DFT results

Formula & Functional & Volume [Å³/atom] & experiment \\
\hline
body-centered cubic V & EAM (force field) & 14 & volume 13.86 Å³/atom (diffraction) \\